TaRhCu2 in I-4m2 by DFT (r2SCAN) -> energy above the convex hull 64 meV/atom, cohesive energy 5.50 eV/atom, density of states at the Fermi level 0.51 per eV per atom, bare electronic specific heat coefficient γ 4.84 mJ/(mol K²), mass per unit volume 12.59 g/cc, ΔEf with SOC -0.208 eV/atom
Ba2Sr6Pd in Fm-3m by DFT (r2SCAN) -> energy above the convex hull 4 meV/atom, cohesive energy 2.27 eV/atom, density of states at the Fermi level 0.69 per eV per atom, bare electronic specific heat coefficient γ 14.58 mJ/(mol K²), mass per unit volume 3.16 g/cc
amorphous Sn62In27Al11 oxide by r2SCAN+rVV10 (remark: a learned potential made the glass) -> vibrational entropy (300 K) 2.37 k_B per atom, phonon zero-point energy 68.9 meV/atom
Y4CoCu3 in Pmm2 by DFT (r2SCAN) -> energy above the convex hull 28 meV/atom, cohesive energy 4.29 eV/atom, density of states at the Fermi level 0.68 per eV per atom, bare electronic specific heat coefficient γ 12.88 mJ/(mol K²), mass per unit volume 5.92 g/cc
MgPt3 in Cmmm by DFT (r2SCAN) -> energy above the convex hull 54 meV/atom, cohesive energy 5.26 eV/atom, density of states at the Fermi level 0.72 per eV per atom, bare electronic specific heat coefficient γ 6.76 mJ/(mol K²), mass per unit volume 16.59 g/cc, ΔEf with SOC -0.545 eV/atom; vs lab value: MgPt3 (Pm-3m): formation enthalpy = -178 kJ/mol (powder, 298 K, solution calorimetry in tin)
Sc6PtCu5 in Cmmm by DFT (r2SCAN) -> energy above the convex hull 0.0 meV/atom, cohesive energy 4.57 eV/atom, density of states at the Fermi level 0.60 per eV per atom, bare electronic specific heat coefficient γ 17.0 mJ/(mol K²), mass per unit volume 6.34 g/cc, ΔEf with SOC -0.462 eV/atom
TaRhPt2 in I4/mmm by DFT (r2SCAN) -> energy above the convex hull 38 meV/atom, cohesive energy 6.90 eV/atom, density of states at the Fermi level 0.56 per eV per atom, bare electronic specific heat coefficient γ 5.24 mJ/(mol K²), mass per unit volume 18.42 g/cc, ΔEf with SOC -0.710 eV/atom
CaMg6Si2 in P4/mmm by DFT (r2SCAN) -> energy above the convex hull 66 meV/atom, cohesive energy 2.58 eV/atom, density of states at the Fermi level 0.37 per eV per atom, bare electronic specific heat coefficient γ 7.83 mJ/(mol K²), mass per unit volume 2.04 g/cc
CaCu3Rh4O12 in Im-3 by DFT (r2SCAN) -> energy above the convex hull 9 meV/atom, cohesive energy 4.61 eV/atom, density of states at the Fermi level 0.49 per eV per atom, bare electronic specific heat coefficient γ 23.0 mJ/(mol K²), mass per unit volume 6.87 g/cc
TiMo5Ge2 in P-4m2 by DFT (r2SCAN) -> energy above the convex hull 0.0 meV/atom, cohesive energy 5.37 eV/atom, density of states at the Fermi level 0.45 per eV per atom, bare electronic specific heat coefficient γ 8.40 mJ/(mol K²), mass per unit volume 9.30 g/cc
ScCoIr2B2 in Cmmm by DFT (r2SCAN) -> energy above the convex hull 49 meV/atom, cohesive energy 6.54 eV/atom, density of states at the Fermi level 0.24 per eV per atom, bare electronic specific heat coefficient γ 3.36 mJ/(mol K²), mass per unit volume 11.91 g/cc, ΔEf with SOC -0.638 eV/atom
Zr6Cr3CuIr2 in Cmmm by PBEsol+DMFT -> Sommerfeld constant 59.00 mJ/(mol K²)